DFT results

tetragonal Ni₂ZrSi₂ (space group I4/mmm) | HSEsol | theoretical electronic band gap: 0.00 eV
monoclinic CdSe₂O₅ (space group C2/c) | HSE06 hybrid DFT | theoretical electronic band gap: 4.56 eV
trigonal TlAs₃O₈ (space group P3̄) | HSE06 hybrid DFT | theoretical electronic band gap: 3.94 eV
cubic Cr₄GaAgSe₈ (space group F4̄3m) | HSE06 hybrid DFT | theoretical electronic band gap: 0.48 eV
rhombohedral FeMn₃Ti₂ (space group R3̄m) | PBEsol+DMFT | theoretical electronic band gap: 0.00 eV
triclinic AgCu₂MgO₁₀Se₂ (space group P1) | HSE06 hybrid DFT | theoretical electronic band gap: 1.79 eV
rhombohedral Bi₂Te₃ (space group R3̄m) | r2SCAN+rVV10 | theoretical electronic band gap: 0.70 eV [measured: band gap 0.13 eV (rhombohedral tetradymite, earlier experiments)]
orthorhombic Al₃As₂Sb (space group Pmn2₁), (010)-oriented surface, 12.4 Å thick | sX-LDA | theoretical electronic band gap: 1.10 eV
orthorhombic Rh₆Ni₅Mo (space group Cmmm) | r2SCAN meta-GGA | theoretical electronic band gap: 0.00 eV
triclinic C₂₀H₁₂ClO₂PS (space group P1̄) | HSE06 hybrid DFT | theoretical electronic band gap: 3.45 eV
tetragonal CuBaF₄ (space group I4/mcm) | r2SCAN meta-GGA | theoretical electronic band gap: 2.52 eV
rhombohedral SnInNi₃S₂ (space group R3̄m), +1.5% biaxial strain parallel to (0001), zero out-of-plane strain | HSE06 hybrid DFT | theoretical electronic band gap: 0.00 eV
tetragonal Ba₈As₅H (space group I4̄) | HSE06 hybrid DFT | theoretical electronic band gap: 1.82 eV
monoclinic Ta₄CO (space group C2/m), lattice fixed to that of Ta₄CN | HSE06 hybrid DFT | theoretical electronic band gap: 0.00 eV
GdScO3 (space group Pnma) | HSE06 hybrid DFT | theoretical electronic band gap: 6.18 eV
trigonal GaSiO₃ (space group P3̄1m) | DFT (PBEsol) | theoretical electronic band gap: 3.75 eV